MnMo7 [P4/mmm], -0.8% biaxial strain in the (100) plane
functional: SevenNet-l3i5 (machine-learned potential)
volume per atom: 15 Å³ per atom

WMo3S8 [P-6m2], free holes
functional: r2SCAN + SOC
remark: The undoped crystal's own electrons and holes change the coefficient by 10 μV/K or more up to 10¹⁸ per cm³ at 900 K, and the second set's often at heavier doping and lower temperature too. Those values hang on the gap, and on giving electrons and holes the same relaxation time. r2SCAN usually makes a gap too narrow
thermopower S with 1e+18 carriers/cm³ at 900 K: 410 uV/K
thermopower S with 1e+19 carriers/cm³ at 900 K: 397 uV/K
thermopower S with 1e+20 carriers/cm³ at 900 K: 211 uV/K
thermopower S with 1e+21 carriers/cm³ at 900 K: 83 uV/K

FeGa [P4/mmm], (100) facet
functional: r2SCAN
γ_surf: 1.4 J/m2

CeCdF6 [R-3]
functional: HSE06
computed direct gap Eg^dir: 4.78 eV

Ta2CrMnCo2 [C2/m]
functional: PBEsol+SOC
net magnetization: 0.1 μ_B/atom

Ni4GaGe [Pmc2_1]
functional: r2SCAN
absorption cross section per unit volume of a small sphere in water from 400 to 700 nm: 21 μm²/μm³
absorption cross section per unit volume of a small sphere in water from 700 to 1350 nm: 4.6 μm²/μm³

Cd3Tl2Sb3 [C2/m]
functional: r2SCAN+rVV10
average Bader charge of Cd: 0.32 e
average Bader charge of Tl: 0.33 e
average Bader charge of Sb: -0.54 e

CdIn2SiAs4 [I-42m], vanadium-for-In substitution
functional: the study of a defect (r2SCAN+rVV10, against HSE06's band edges)
defect formation enthalpy at mid-gap EF under the growth conditions most favourable to the defect: 1.10 eV

ScSbNi2O6 [R3], (11-20) in-plane biaxial strain of -1.5%, no out-of-plane cell relaxation
functional: HSE06
remark: not the ground state
lowest optical-branch frequency at the BZ center (negative for an imaginary mode): 186.2 cm-1

BaSrS2 [R-3m], T = 300 K
functional: r2SCAN+rVV10
cubic-to-harmonic force ratio in percent at classical thermal displacements: 19
percentage contribution of four-phonon processes to the scattering of heat-carrying phonons: 7
coherence contribution to lattice thermal conductivity in percent: 1

Li5PuSe4 [Immm]
functional: r2SCAN
conduction-band density-of-states effective mass: 12 m0
NC (300 K): 1.1e+21 per cm³
CB1–CB2 separation within the CBM spin channel: 0.00 eV
density of states effective mass of holes: 26 m0
Nv at 300 K: 3.4e+21 per cm³
energy offset ΔE to the next same-spin valence band: 0.03 eV

Sr5Au2Zn [I4/mcm]
functional: r2SCAN
remark: metallic, and in good metals electrons carry most of the heat
Pugh ratio (K/G): 2.14
speed of sound (longitudinal): 2.85 km/s
sound velocity vT (shear mode): 1.53 km/s
Debye sound velocity vD: 1.71 km/s
Debye temperature: 156 K
κL,min: 0.31 W/mK

FePd3 [R-3m], (11-20) surface, 5.4 Å film
functional: r2SCAN
WF: 4.7 eV

rhombohedral germanium monotelluride, Nb-for-Ge substitution (NbGe), growth conditions most conducive to defect formation
functional: r2SCAN+rVV10 with HSE06 band edges
E_form (EF at midgap): 2.03 eV

TaMn4Al3 [P4/mmm], (110) facet, film thickness 4.2 Å
functional: r2SCAN
net magnetization: 1.5 μ_B/atom

rocksalt calcium monotelluride [Fm-3m], (110) facet, terminated by CaTe over CaTe, from the bulk band edges
functional: HSE06
surface electron affinity: 2.7 eV
observed: CaTe (Fm-3m): surface electron affinity 3.53 eV (temperature dependence of conductivity and thermionic emission)